DFT results

Formula	Symmetry	Case	Theory	Remark	Computed E_g [eV]	measured
Y3Cu5	P-62m	-	r²SCAN	-	0.00	-
C8H10FN3O5	P21	-	HSE	-	4.56	-
Cu2ZrP2	P-3m1	on the lattice of Cu2ZrAs2	HSE12	-	0.00	-
Rb3Ca2USe6	C2/m	-	HSE	-	2.41	-
Ir5Ru3	P4/mmm	-	BEEF-vdW	-	0.00	-
CrFeNi8	P4/n	2 + 2 superlattice	MS0	-	0.00	-
Sn4Pb2STe5	P3m1	-1.5% uniaxial strain along [11-20]	DFT-LDA	doubtful: the cells may differ in a second way, such as a distortion that only some of them made, so their differences needn't come from the stated change	0.16	-
Na3CeY3Se8	R-3m	-	HSE	-	2.04	-
Zr2CrPt9	P4/mmm	-	r²SCAN	-	0.00	-
AuPd2Sn	P4/mmm	-	r²SCAN	-	0.00	-
LiTaO2	R3m	-	GGA-PBEsol	-	1.88	-
CdSn3O4	Amm2	+2% biaxial strain in the (001) plane, other dimensions held	HSE06+D3(BJ)	doubtful	0.69	-
Ag2GeTe2Se	Cmc21	-	HSE	-	0.56	-
KVCl6	F-43m	+2% uniaxial strain along [111]	HSE	-	2.00	-
C14H19N	P-1	-	r2SCAN+rVV10	-	3.73	-
KInAs	C2/m	-	HSE	-	0.91	-
ZrTiPd2	P4/mmm	-0.5% biaxial strain in the (001) plane	HSE	-	0.00	-
Ta3Al5	Fmm2	-	AM05	-	0.00	-
YNiIrGe2	I-4m2	-	HSE	-	0.00	-
4H-SnS2	-	-	r2SCAN+rVV10	-	1.56	band gap = 2.22 eV (4-layer polytype, optical absorption)
Au5GeSb	P4/mmm	-	HSE	-	0.00	-
Cs3Mn4P12O36	Cm	-	r2SCAN+U	-	0.26	-
MgPtSn2	P21/m	-	r²SCAN	-	0.00	-
Y6Ni2Ir	Immm	-	r²SCAN	-	0.00	-